DFT results

Formula; Symmetry; System; Method; Remark; Result
CsMnZrSe3; Cmcm; -; HSE; -; computed gap of one spin 1.66 eV
Os2MnAl; Fm-3m; -; r²SCAN; -; volume 13.3 Å³ per atom
TaSi5C6; P-4m2; -; GFN1-xTB (tight binding); -; bulk modulus 187 GPa
KAgMgSnO4; P21/c; -; HSEsol; -; "computed least direct gap 2.94 eV; density 5.63 g/cm³; energy above competing phases 13 meV/atom"
Zr2VMn3; R-3m; -; r²SCAN; -; "mean Bader basin volume (Zr) 16.3 Å³; mean Bader basin volume (V) 15.1 Å³; mean Bader basin volume (Mn) 17.4 Å³"
C3H5LiO2; P2_1/c; -; r²SCAN+rVV10 and r²SCAN; -; "strongest infrared line 1594 cm-1; strongest infrared line's intensity 622 km/mol; total infrared intensity 2435 km/mol; highest polar longitudinal frequency 3112 cm-1"
PbTi2O6; C2/m; -; r²SCAN+SOC; The undoped crystal's own electrons and holes change the coefficient by 10 μV/K or more up to 10¹⁸ per cm³ at 900 K, and the second set's often at heavier doping and lower temperature too. Those values hang on the gap, and on giving electrons and holes the same relaxation time. r2SCAN usually makes a gap too narrow. HSE06 gives these bands a gap of 2.24 eV; undoped Seebeck coefficient (900 K) -431 μV/K
Ni2Mn3Ti(PO4)6; P1; -; r²SCAN+U; -; "other spins edge below the valence band top 0.02 eV; other spins edge above the conduction band bottom 0.79 eV"
Ba2Si3O8; P2_1; -; an estimate of Ce³⁺'s light (r²SCAN+U ΔSCF and a learned potential's force constants, scaled to measurement); -; estimated energy of Ce³⁺'s 5d-4f emission 3.71 eV
Fe3Al4; I4/mmm; -; r²SCAN; -; states at the Fermi level 0.38 per eV per atom
ScZrNS; R3m; -; r²SCAN; -; "nearest neighbours (Zr–N) 2.26 Å; nearest neighbours (Sc–N) 2.30 Å; nearest neighbours (Zr–S) 2.65 Å"
Cs2AgAuTiS4; C222; at 1 GPa; GGA-PBEsol; -; static permittivity 9.3